Calculated properties

When TaRh6Be5 (Immm) is calculated with r²SCAN, the electronic density of states N(E<sub>F</sub>) with SO coupling is 0.23 per eV per atom and the SOC-corrected cohesive energy is 5.51 eV atom⁻¹.

When interstitial Ge (Ge<sub>i</sub>) in eulytite-type Bi<sub>4</sub>Ge<sub>3</sub>O<sub>12</sub> is calculated with r2SCAN with HSE06 band edges, the 0–0 transition energy for hole capture starting from charge state 0 is 2.62 eV, the Franck–Condon shift for hole capture at charge 0 is 1.84 eV and the 300 K emission peak width (FWHM) for capture of a VBM hole by the 0 charge state is 0.75 eV.

We ran r²SCAN on Zr3TaRu4 (Pmmm) and found that its C<sub>abs</sub>/V of a small sphere in water (400–700 nm) is 9.4 μm²/μm³ and its C<sub>abs</sub>/V of a small sphere in water (700–1350 nm) is 5.3 μm²/μm³.

We ran HSE on CsNi(SCN)3 (P21/c) and found that its theoretical bandgap energy is 3.40 eV.

When K2Al2O(OH)6 (Aea2) is calculated with r²SCAN, the volume per atom is 11.2 A^3/atom.

In the lab, Ni2TlSe2 (I4/mmm) shows a plasma energy of 4.51 eV (roughly, in the basal plane, with narrow and broad Drude terms together, at 300 K, by optical reflectance, on a single crystal). When Ni<sub>2</sub>TlSe<sub>2</sub> (I4/mmm, #139) is calculated with r²SCAN, the plasma energy ħω_p is 2.64 eV, the rms Fermi velocity ⟨v_F²⟩^(1/2) is 3.30 ×10⁵ m/s, the product of electrical resistivity ρ and carrier mean free path λ is 24.5 ×10⁻¹⁶ Ω m², the smallest intraband plasma frequency is 1.84 eV, the largest principal plasma frequency is 2.96 eV and the best-axis ρλ is 20.0 ×10⁻¹⁶ Ω m².

We ran HSE on a (001)-oriented surface of InIr<sub>2</sub>Nb<sub>2</sub>Sb (I-42d, #122) (2 Ir termination above Nb<sub>2</sub>InSb, from the bulk band edges) and found that its surface EA is 3.92 eV.

When PtMgO<sub>3</sub> (R3c, #161) is calculated with r²SCAN, the high-frequency dielectric constant ε<sub>∞</sub> is 8.14, the ionic contribution to the dielectric constant is 3.27, the index of refraction is 2.85, the birefringence δ is 0.133, the electronic zero-frequency reflectivity R(0) is 0.231 and the electronic polarizability volume is 8.83 Å³ per formula unit.

We ran r2SCAN+rVV10 on Ca<sub>2</sub>PI (R-3m, #166) and found that its phonon free energy at 50 K is 29 meV/atom, its phonon free energy at 100 K is 25 meV/atom, its phonon free energy at 200 K is 4 meV/atom, its phonon free energy at 298 K is -28 meV/atom, its phonon free energy at 600 K is -168 meV/atom and its phonon free energy at 1000 K is -414 meV/atom.

We ran r²SCAN on SnGa<sub>3</sub> (I4/mmm, #139) and found that its 4s-projected local density of states at the Fermi level per eV per gallium atom is 0.12, its 4p-projected local density of states at the Fermi level per eV per gallium atom is 0.26, its 5s-projected local density of states at the Fermi level per eV per tin atom is 0.079 and its 5p-projected local density of states at the Fermi level per eV per tin atom is 0.36.

We ran r2SCAN+U+rVV10 on Sr2FeO3Br (P4/nmm) (at 300 K) and found that its phonon thermal conductivity (κ<sub>ph</sub>) is 4.0 W m⁻¹ K⁻¹, its phonon thermal conductivity of the isotopically pure crystal is 4.0 W m⁻¹ K⁻¹, its phonon thermal conductivity for a grain size of 100 nm is 3.1 W m⁻¹ K⁻¹, its lattice contribution to the thermal diffusivity is 1.9 mm²/s, its ρc_v is 2.14 MJ/(m³ K) and its mode-heat-capacity-weighted average anharmonic linewidth as a percentage of frequency is 2.7.

When Mg on Pr's site in PrInO3 (Pnma) (in the growth that favours it most) is calculated with r2SCAN with HSE06 band edges, the formation energy at the VBM for charge state +1 is 2.16 eV, the formation energy at the VBM for charge state 0 is 2.53 eV and the formation energy at the VBM for charge state -1 is 3.30 eV.

When TlGeSbO<sub>6</sub> (P-31c, #163) is calculated with r²SCAN, the germanium 4p occupation number per atom is 0.9, the VBM-referenced center of mass of the occupied Ge 4p partial DOS is -4.06 eV, the antimony 5s occupation number per atom is 0.7, the VBM-referenced center of mass of the occupied Sb 5s partial DOS is -7.61 eV, the antimony 5p occupation number per atom is 1.1 and the VBM-referenced center of mass of the occupied Sb 5p partial DOS is -4.15 eV.

When ZnCaSrSi<sub>3</sub> (Fmmm, #69) is calculated with r²SCAN, the average Bader volume of Sr is 18.9 Å3, the average Bader volume of Ca is 15.0 Å3, the average Bader volume of Zn is 20.9 Å3 and the average Bader volume of Si is 25.7 Å3.

We ran r2SCAN+rVV10 shifted to the HSE06 gap on PO2 (P21/m) and found that its direct absorption onset at α = 1 μm⁻¹ is 6.24 eV, its theoretical energy difference ΔE (absorption onset minus band gap) is 0.07 eV, its direct absorption onset at α = 10 μm⁻¹ is 6.45 eV, its direct contribution to the absorption coefficient at 589 nm is 0.00 per μm and its ideal solar cell efficiency for a 0.5 μm thick absorber with direct absorption only is 0.0 %.

When BeSnF4 (P21/m) is calculated with r2SCAN+SOC, the VB spin splitting is 0.00 meV, the coefficient α of the SOC-induced valence-band spin splitting is 0.00 eV Å, the conduction-band spin splitting Δ<sub>c</sub> is 0.00 meV and the SOC-induced spin-splitting parameter α (conduction band) is 0.00 eV Å.

We ran SevenNet-0 (machine-learned potential) on BaLa5O8 (I-4) (remark: without LO-TO splitting) and found that its ω<sub>max</sub>(Γ) is 407 1/cm.

Experiment gives CeCrGe3 (P63/mmc) a band gap of 0 eV (a metal, no gap). When CeCrGe3 (P63/mmc) is calculated with r²SCAN, the theoretical bandgap energy is 0.00 eV.

We ran r²SCAN on AuRhLaCa (Amm2, #38) and found that its La NQR frequency ν<sub>NQR</sub> (highest line) is 2.48 MHz, its EFG tensor eigenvalue V<sub>zz</sub> for Rh is -6.80 ×10²¹ V/m² and its Rh quadrupolar asymmetry parameter η<sub>Q</sub> is 0.55.

We ran r²SCAN on La2CoAgC (P4/mmm) and found that its abs(C<sub>Q</sub>) for Co is 83.1 MHz, its Co NQR frequency ν<sub>NQR</sub> (highest line) is 17.8 MHz, its EFG tensor eigenvalue V<sub>zz</sub> for Ag is -2.56 ×10²¹ V/m², its Ag quadrupolar asymmetry parameter η<sub>Q</sub> is 0.00, its EFG tensor eigenvalue V<sub>zz</sub> for C is -2.93 ×10²¹ V/m² and its C quadrupolar asymmetry parameter η<sub>Q</sub> is 0.00.

We ran OFR2 on Zr3In2Ga (P4/mmm) and found that its ΔH<sub>f</sub> is -0.46 eV atom⁻¹.

When RuNaCsCl<sub>6</sub> (C2, #5) is calculated with r2SCAN+rVV10, the abs(C<sub>Q</sub>) for Na is 1.27 MHz, the Na NQR frequency ν<sub>NQR</sub> (highest line) is 0.691 MHz, the EFG tensor eigenvalue V<sub>zz</sub> for Ru is 20.3 ×10²¹ V/m², the Ru quadrupolar asymmetry parameter η<sub>Q</sub> is 0.55, the abs(C<sub>Q</sub>) for Ru is 226 MHz and the Ru NQR frequency ν<sub>NQR</sub> (highest line) is 64.4 MHz.

We ran HSE on MgHfAg4 (Cmmm) (at 3 GPa) and found that its near-Fermi-level density of states (DOS, window half-width ≈ 0.2 eV) is 0.323 states/eV per atom.

We ran r²SCAN on SnBa<sub>3</sub>Ge<sub>2</sub>O<sub>8</sub> (P-3m1, #164) and found that its distance between the nearest germanium and oxygen atoms is 1.72 Å, its distance between the nearest tin and oxygen atoms is 2.39 Å and its distance between the nearest barium and oxygen atoms is 2.41 Å.